Computed values

tetragonal SrUO2N (I4/mcm) was studied in r2SCAN, where its maximum spin moment within an atomic sphere equals 0.94 Bohr magnetons, its average spin splitting within 1 eV below the valence band maximum equals 0.001 eV, its avg. spin splitting (CBM to CBM + 1 eV) equals 0.016 eV and its altermagnetic stabilisation energy, min E_other − min EAM equals 2.0 meV per magnetic atom.
Sr2CoTeO6 (P21/c) was studied in r2SCAN+U, where its maximum spin moment within an atomic sphere equals 2.61 Bohr magnetons and its altermagnetic stabilisation energy, min E_other − min EAM equals -1.1 meV per magnetic atom. Experiment gives it an ordered moment of 2.15 μB (for Co, 2.9 K, neutron powder diffraction).
Within r2SCAN+U, monoclinic NiCrO4·H2O (C2/c) is found to have a maximum spin moment within an atomic sphere of 1.67 Bohr magnetons, an average spin splitting within 1 eV below the valence band maximum of 0.050 eV, an avg. spin splitting (CBM to CBM + 1 eV) of 0.052 eV and an altermagnetic stabilisation energy, min E_other − min EAM of 1.7 meV per magnetic atom.
Within r2SCAN, tetragonal FePt5As (P4/mmm) is found to have a maximum spin moment within an atomic sphere of 3.69 Bohr magnetons.